Calculated properties

1. arsenic monoselenide (AsSe) (P6₃/mmc), P = 4.5 GPa: vdW-DF-C09 (remark: doubtful) near-Fermi-level density of states (DOS, window half-width ≈ 0.2 eV) 0.597 states/eV per atom
2. CaCuAsN (P4/nmm): HSE03 near-Fermi-level density of states (DOS, window half-width ≈ 0.2 eV) 0.172 states/eV per atom
3. La₂Au₆In (Fm3̄m), keeping the Sr₂Au₆In lattice: LDA (remark: doubtful) near-Fermi-level density of states (DOS, window half-width ≈ 0.2 eV) 0.542 states/eV per atom
4. L21 FeCo₂Ge: r2SCAN+SOC near-Fermi-level density of states (DOS, window half-width ≈ 0.2 eV) 0.155 states/eV per atom, largest atomic spin magnetic moment 3.109 μ_B, largest magnitude of the atomic orbital moment μ_L 0.041 μ_B
5. Ta₂MoN₃ (101̄0) surface (P6̄2m), thickness t = 13.4 Å: HSEsol near-Fermi-level density of states (DOS, window half-width ≈ 0.2 eV) 0.344 states/eV per atom
6. MnGe (Pm-3m), on the lattice of MnSi: PBEsol near-Fermi-level density of states (DOS, window half-width ≈ 0.2 eV) 1.062 states/eV per atom, Fermi velocity averaged over the Fermi surface 3.588 10⁵ m/s, largest atomic spin magnetic moment 0.000 μ_B, electron spin polarization in an energy window around E_F -53.59 % [lab value: unstrained MnGe (B20 cubic, P213): ordered moment = 1.83 μB (for Mn, 10 K, neutron powder diffraction)]
7. h-TiAl₂: PBEsol near-Fermi-level density of states (DOS, window half-width ≈ 0.2 eV) 0.444 states/eV per atom, intraband plasma frequency ω_p (isotropic average) 3.357 eV, direction-averaged ρλ 19.39 10⁻¹⁶ Ω m²
8. Cr₅NiS₈ (010) surface (P1̄), thickness t = 10.3 Å: PBEsol (remark: not the ground state; doubtful) near-Fermi-level density of states (DOS, window half-width ≈ 0.2 eV) 0.672 states/eV per atom, electron spin polarization in an energy window around E_F 8.15 %, largest atomic spin magnetic moment 1.649 μ_B
9. Pd₄BiAs₃ (010) surface (Imm2), thickness t = 18.0 Å: HSE06 near-Fermi-level density of states (DOS, window half-width ≈ 0.2 eV) 0.397 states/eV per atom
10. NbMoMgC (P-3m1), on the lattice of NbMoInC: PBEsol near-Fermi-level density of states (DOS, window half-width ≈ 0.2 eV) 0.634 states/eV per atom
11. TiMoZnAl (Pmmm), keeping the TiMoAuAl lattice: HSE06 near-Fermi-level density of states (DOS, window half-width ≈ 0.2 eV) 0.314 states/eV per atom, Fermi velocity averaged over the Fermi surface 5.776 10⁵ m/s
12. TaRu₂CrN₄ (R3m): PBEsol near-Fermi-level density of states (DOS, window half-width ≈ 0.2 eV) 0.377 states/eV per atom, electron spin polarization in an energy window around E_F 58.51 %, largest atomic spin magnetic moment 2.516 μ_B